Simulation summary

With r2SCAN + SOC, we obtain for rock-salt YN (remark: The undoped crystal's own electrons and holes change the coefficient by 10 μV/K or more up to 10¹⁸ per cm³ at 600 K and up to 10¹⁹ at 900 K, and the second set's often at heavier doping and lower temperature too. Those values, of which some even have their sign reversed, hang on the gap, and on giving electrons and holes the same relaxation time. r2SCAN usually makes a gap too narrow. HSE06 gives these bands a gap of 1.07 eV) an intrinsic σ/τ at 300 K of 5.6e-05 ×10¹⁸ per Ω m s, an intrinsic σ/τ at 600 K of 0.040 ×10¹⁸ per Ω m s and an intrinsic σ/τ at 900 K of 0.47 ×10¹⁸ per Ω m s. Calculations on Nb3Sb(PO4)6 [R3] with r²SCAN (remark: without LO-TO splitting) yield a maximum zone-center phonon frequency (no LO-TO splitting) of 1234 cm-1. Calculations on PbVO2H [P4/mmm, No. 123] with HSE (remark: not the ground state) yield a ΔE_f of -1.34 eV atom⁻¹. With TASK, we obtain for LaYO3 [P3m1, No. 156] a theoretical band gap of 5.49 eV. Calculations on a single iridium impurity atom in anti-CdCl2-type Y2C with r2SCAN+rVV10 (remark: it replaces C; with a chemical potential of -1.28 eV for the replaced atom) yield a solution energy E_sol (elemental solute reference) of -0.54 eV. Calculations on Ag2O3 [Fdd2, No. 43] with r²SCAN yield a silver phonon band centre of 194 cm-1 and an oxygen phonon band centre of 435 cm-1. Calculations on MgLu2CoO6 [R-3, No. 148] with r2SCAN+rVV10 yield a magnetic moment of 0.10 μB/atom. With r²SCAN, we obtain for BaTi(AsO4)2 [C2/m, No. 12] a static dielectric constant κ of 16.7. Calculations on Cs2CuBrCl6 [I4/mmm] with r2SCAN+rVV10 yield a ΔE_f of -1.30 eV atom⁻¹. Calculations on LiSiB6 [Imma] with r2SCAN+rVV10 yield a D_calc of 2.33 g/cm³, an energy relative to competing phases of 82 meV per atom and a cohesive energy per atom of 5.67 eV atom⁻¹. With SCAN+rVV10, we obtain for Al2STe2 [Imm2, No. 44] a theoretical band gap of 2.59 eV. With r²SCAN, we obtain for ordered Mg2.5Zn0.5Rh2 [P4/mmm, No. 123] an electronic density of states at the Fermi level N(E_F) of 0.39 per eV per atom. Calculations on cubic GaN (+2.25% uniaxial deformation along [111]) with GGA-PBEsol yield an atomic volume of 11.5 Å³ per atom. As measured, unstrained GaN (P63mc) has a volume of 11.52 Å³/atom (diffraction). With r²SCAN, we obtain for PuSi [Pnma, No. 62] a CIE L* of 71, an a* value of 1, a CIELAB b* (+ yellow, − blue) of -2 and a chroma C* of 2. Calculations on La2Pt6SiB [I4mm] with r²SCAN yield a La-site V_zz of 1.71 ×10²¹ V/m², a La quadrupolar coupling magnitude of 8.54 MHz, a Si-site V_zz of -1.06 ×10²¹ V/m² and a η of the EFG at Si of 0.00. Calculations on IrP2 [C2/c] with r²SCAN yield an atomic volume of 15.3 Å³ per atom. Calculations on NaYO2 [C2/c, No. 15] (300 K) with r²SCAN yield a cubic anharmonicity of the forces at classical thermal amplitudes as a percentage of the harmonic term of 15, a percentage contribution of four-phonon processes to the scattering of heat-carrying phonons of 18 and a coherence contribution to lattice thermal conductivity in percent of 9. Calculations on CuAuGa4 [P4/mmm, No. 123] with r²SCAN yield a R at λ = 450 nm of 76 %, a R at λ = 550 nm of 64 %, a R at λ = 633 nm of 64 % and a R at λ = 650 nm of 64 %. With HSE06 + SOC, we obtain for BaAu2SiS4 [I222] a σ_a/τ (undoped, 900 K) of 0.00013 ×10¹⁸ per Ω m s, an undoped conductivity σ along lattice vector b divided by scattering time τ at 900 K of 0.00016 ×10¹⁸ per Ω m s and an undoped conductivity σ along lattice vector c divided by scattering time τ at 900 K of 0.00014 ×10¹⁸ per Ω m s. Calculations on HoAu2 [I4/mmm] with PBE0 yield a ΔE_f of -0.91 eV atom⁻¹. Calculations on Mo4Ni [Fmmm, No. 69] with r²SCAN yield an atomic volume of 14.7 Å³ per atom. With r2SCAN with HSE06 band edges, we obtain for a Mg-on-In substitution in Y3InO6 [R-3, No. 148] (Wyck. 3a, frac. coords. 0 0 0) a ZPL energy for electron capture by the 0 charge state of 4.13 eV, a Franck–Condon shift for electron capture at charge 0 of 1.11 eV, a mean phonon energy E_ph for capture of an electron by the 0 charge state of 54 meV, a lower limit of the Huang-Rhys parameter for electron capture at q = 0 of 20.6, a classical CC-diagram barrier to nonradiative electron trapping by a defect of charge 0 of 2.06 eV and a vertical emission energy for radiative electron capture by the 0 state of 3.02 eV. With r2SCAN with HSE06 band edges, we obtain for a vacant Cu site in KCuZrSe3 [Cmcm, No. 63] (under the most favorable growth conditions for the defect) an E_form (E_F at midgap) of -0.12 eV. With r2SCAN+rVV10, we obtain for Ga3AsSe3 [Cm] a m_e*[010] of 0.11 m_e, an effective mass of electrons at an angle of 2° to the crystallographic c axis of 0.12 m_e and a CB effective mass m_e* at 2° from the a* direction of 0.22 m_e.